In the laboratory, LiTi2O4 (spinel, Fd-3m, Z = 8, 300 K) shows a unit cell volume of 593.8 Å³.
According to lab measurements, TaTl3S4 (I-43m, Z = 2, diffraction) has a unit cell volume of 451.2 Å³.
In the laboratory, Sr2ZnCu2(SO)2 (I4/mmm, 18 atoms per cell, powder X-ray diffraction) shows a unit cell volume of 284.6 Å³.
In the laboratory, V2AsC (MAX phase, P63/mmc, Z = 2) shows a unit cell volume of 94.65 Å³.
In the laboratory, Rb3CoNCl4O3 (Pnma, Z = 4, 173 K, diffraction) shows a unit cell volume of 1168 Å³.
In the laboratory, PrMgSn (Pnma, Z = 4, polycrystal, 295 K, powder X-ray diffraction) shows a unit cell volume of 321.8 Å³.
According to lab measurements, Na3GaP2O8 (P-1, Z = 4, 293 K, diffraction) has a unit cell volume of 683.4 Å³.
According to lab measurements, MgCr2O4 (cubic spinel, Fd-3m, 56 atoms per cell, powder, 300 K, X-ray diffraction) has a unit cell volume of 575.7 Å³.
In the laboratory, HgBa2CuO4 (1201, P4/mmm, Z = 1, powder XRD) shows a unit cell volume of 143.8 Å³.
According to lab measurements, C16H14FeN6S4 (P-1, Z = 1, 293 K, diffraction) has a unit cell volume of 507.7 Å³.
In the laboratory, K6Zn3Cl10 (Pna21, Z = 4, diffraction) shows a unit cell volume of 2404 Å³.
In the laboratory, KNiSO4F (Pna21, Z = 8, 295 K, diffraction) shows a unit cell volume of 879.4 Å³.